DFT results

Re3Ir (space group I4/mmm, tetragonal), -2% isotropic strain within the (001) plane
functional: DFT-PBE
calculated band gap: 0.0 eV

In4SnTeBr4 (space group P-4m2, tetragonal)
functional: HSEsol
calculated band gap: 1.1 eV

Li3AuO2 (space group Ibam)
functional: HSE06+D3
calculated band gap: 1.9 eV

Mg3ZnO4 (space group P4/mmm)
functional: DFT-HSE06
calculated band gap: 4.5 eV

NaAlF4 (space group Cmcm, orthorhombic)
functional: DD-r²SCANH
calculated band gap: 13.7 eV

gahnite (ZnAl2O4)
functional: DFT-HSE06
calculated band gap: 6.0 eV

CdZn5SeTe5 (space group P3m1, trigonal)
functional: DFT-PBEsol
calculated band gap: 0.4 eV

alpha-Zr (space group P63/mmc), +1.2% uniaxial strain along [11-20]
functional: PW91
calculated band gap: 0.0 eV
expt.: unstrained Zr (P63/mmc): band gap 0 eV (a metal, no gap)

RbSrF3 (space group R3c, rhombohedral)
functional: DFT-HSE06
calculated band gap: 8.2 eV

KAg2AsO4 (space group I-42m), (100) surface, 8.8 Å film
functional: revPBE+D3(BJ)
calculated band gap: 0.9 eV

perovskite CsCdF3, +1% isotropic strain within the (001) plane
functional: HSE06@PBE
calculated band gap: 5.2 eV

KAsSeS (space group Pm, monoclinic)
functional: DFT-HSE06
calculated band gap: 0.9 eV

Li2Al2Si3O10 (space group P-1, triclinic)
functional: DFT-r2SCAN
calculated band gap: 6.2 eV

BaYCuTe3 (space group Cmcm)
functional: DD-r²SCANH with spin-orbit coupling
calculated band gap: 1.2 eV

alpha-GaTe
functional: r²SCAN+rVV10
calculated band gap: 1.3 eV
expt.: band gap 1.64 eV (single crystal, 295 K, optical absorption)

half-Heusler ZrCoBi
functional: DFT (LDA)
calculated band gap: 1.0 eV

cubic K2SnBr6
functional: DFT-HSE06
calculated band gap: 2.2 eV

K2MoO4 (space group C2/m)
functional: DFT-HSE06
calculated band gap: 5.9 eV

cubic YSn3
functional: DFT-PBE
calculated band gap: 0.0 eV

NbWMo2 (space group Cmmm)
functional: DFT-r2SCAN
calculated band gap: 0.0 eV

YScInN3 (space group I4mm)
functional: DFT-PBEsol
calculated band gap: 0.6 eV

LiReO4 (space group I41/a)
functional: DFT-r2SCAN
calculated band gap: 4.0 eV

NbO2 (space group C2/m), -1.5% uniaxial strain along [001]
functional: DFT-r2SCAN
calculated band gap: 0.0 eV
expt.: unstrained NbO2 (I41/a): band gap 0.88 eV

Ti3BPb (space group Pm-3m, cubic), cell parameters taken from Sc3BPb
functional: LDA (VWN)
calculated band gap: 0.0 eV